Calculated properties

Crystal & Space group & System & lab value & Method & Mean atomic volume [Å³ per atom] \\
\hline
Pt3Pd2Cu & P-3m1 & under 3 GPa & - & MACE-MPA-0 (machine-learned potential) & 14.7 \\
Hf6PtC4 & Cmcm & - & - & DFT-r2SCAN & 14.6 \\
Sr6N2Te3 & R-3c & - & - & r²SCAN+rVV10 & 29.0 \\
wolframite InTaO4 & P2/c & - & volume 11.98 Å³/atom (diffraction) & r²SCAN+rVV10 & 12.0 \\
Y2C3N6 & C2/m & biaxial ε_∥ = -1.2%, (001) plane & - & PET-OMat-S (machine-learned potential) & 12.7 \\
TaNb2B4 & Immm & - & - & DFT-PBEsol & 10.3 \\
BaNiAlSi2 & P3m1 & - & - & DFT-r2SCAN & 21.0 \\
Zr3Co2Al5 & P4/mbm & - & - & DFT-r2SCAN & 16.1 \\
C6H4IN3 & Fdd2 & - & - & rVV10 & 12.9 \\
Ni5CuGe3 & P63/mcm & - & - & DFT-r2SCAN & 11.7 \\
Lu2Zr2O7 pyrochlore & - & - & - & DFT-HSE06 & 12.8 \\
half-Heusler TiIrSb & - & under 2 GPa & - & DFT-r2SCAN & 19.0 \\
full-Heusler Ni2MnSn & - & - & volume 13.91 Å³/atom (diffraction) & PBE+D3 & 13.4 \\
AgAu6In2 & C2/m & - & - & SevenNet-l3i5 (machine-learned potential) & 19.0 \\
KInSnCl4 & I4mm & - & - & r²SCAN+rVV10 & 33.4 \\
NaTi6O11 & C2/m & - & - & DFT-r2SCAN & 12.0 \\